{"compound": "CsTmSnCl₆", "space_group": "P312", "method": "r2SCAN+rVV10 shifted to the HSE06 gap", "refractive index extrapolated to infinite wavelength": 1.75, "optical dielectric constant": 3.06, "index of refraction at 589 nm": 1.79, "Δn (long-wavelength limit)": 0.044, "double refraction for 589 nm light": 0.052, "Abbe no.": 23}
{"compound": "monoclinic yttrium sesquioxide", "system": "[100] axis strained uniaxially by +1.5%", "method": "HSE06 hybrid DFT", "remark": "without LO-TO splitting", "ω_max(Γ) [1/cm]": 613, "experimental value": "unstrained Y2O3 (Ia-3): highest zone-centre phonon 592 cm⁻¹ (powder, Raman)"}
{"compound": "CaAg₂(O₂)Br₂", "space_group": "C2/m", "method": "r2SCAN+rVV10", "rigidity modulus [GPa]": 18, "elastic modulus (E) [GPa]": 48}
{"compound": "MoNiRhPt", "space_group": "I-4m2", "method": "r2SCAN meta-GGA", "elastic tensor component C11 [GPa]": 385, "elastic tensor component C12 [GPa]": 238, "elastic tensor component C13 [GPa]": 219, "elastic tensor component C33 [GPa]": 419, "elastic tensor component C44 [GPa]": 153, "elastic tensor component C66 [GPa]": 194}